At the MACE-MPA-0 (machine-learned potential) level, tetragonal ZnRh<sub>2</sub>Pt (space group I4/mmm) shows a lowest optical phonon at the zone centre (negative if imaginary) of 116.6 cm⁻¹.
According to GGA-PBEsol, half-Heusler ScAuSn (6 GPa) has a lowest optical phonon at the zone centre (negative if imaginary) of 168.9 cm⁻¹, a mean lattice thermal conductivity at 300 K of 16.04 W/(m K) and a mean lattice thermal conductivity at 300 K with a single isotope of each element of 16.24 W/(m K). When ScAuSn (F-43m) at ambient pressure is measured, the thermal conductivity is 11 W/(m K) (polycrystal, 295 K, less the electrons' part, flash diffusivity with Dulong-Petit heat capacity).